DFT results

Q: What does SCAN give for tetragonal PdS?
A: The volume per atom is 17.2 A^3/atom.
When it is measured, the volume is 17.08 Å³/atom (diffraction).

Q: What does r2SCAN+rVV10 give for monoclinic PuMgBr4 in P2/m?
A: The absolute value of the spin moment μS at the Pu site (SOC included) is 5.20 μ_B and the spin contribution to the total magnetic moment with SOC is 5.88 μB per formula unit.